First-principles data

CaS (calcium sulfide) in R3m / r2SCAN / cell volume per atom 23.5 Å³/atom; vs observed: CaS (Fm-3m): volume 23.03 Å³/atom (diffraction)
Ga2SiO5 in Pnnm / HSE06 / calculated smallest direct gap 5.40 eV
CuAu-I-type MnNi / WC / net magnetization 0.00 Bohr magnetons per atom
A15 tantalum / r2SCAN / density 16.25 g/cc / nearest-neighbor distance averaged over all atoms 2.722 Å / cell length a 5.288 Å / average first-shell bond length around the Ta site 3.047 Å; vs observed: a = 5.281 Å (A15 (beta-W type), 85 K, powder X-ray diffraction); Ta (Im-3m): density 16600 kg/m³ (at STP)
Li6NBr3 in Ibca / r2SCAN / C44 15.8 GPa / C55 17.2 GPa / C66 17.2 GPa
Cu2CdSnTe2S2 in Fmm2, S on Te's site, in the growth that favours it most / r²SCAN+rVV10 with HSE06 band edges / defect formation energy at mid-gap -0.02 eV
Cu2TeI3Br3 in P1 / r²SCAN+D3(BJ) / density 5.080 g/cc / nearest-neighbor distance averaged over all atoms 2.442 Å / cell length a 6.939 Å / lattice parameter b 7.100 Å / cell parameter along the c axis 7.751 Å / average nearest-neighbor distance for bromine atoms 2.348 Å
NdTa7O19 (neodymium heptatantalate) in P-6c2 / r2SCAN / high-frequency dielectric constant 5.10 / ε_ion 33.1 / n 2.26 / birefringence magnitude 0.068 / below-bandgap Fresnel reflectance 0.149 / αel 46.3 Å³ per formula unit